First-principles data

r²SCAN run on wurtzite InP, under uniaxial strain of +0.75% in the [1-100] direction finished: lowest optical phonon frequency at Γ (imaginary shown as negative) = 54.18 1/cm, mean κ_lat (T = 300 K) = 71.01 W/(m·K), lattice thermal conductivity perpendicular to the c axis at room temperature = 71.98 W/(m·K), lattice contribution to the c-axis thermal conductivity at room temperature = 69.09 W/(m·K), orientation-averaged phonon thermal conductivity at room temperature for isotopically pure material = 71.62 W/(m·K) [experiment: unstrained InP (F-43m): thermal conductivity = 68 W/(m K) (300 K, handbook value); unstrained InP (phase not stated): thermal conductivity = 0.68 W/(cm K) (substrate, typical value)]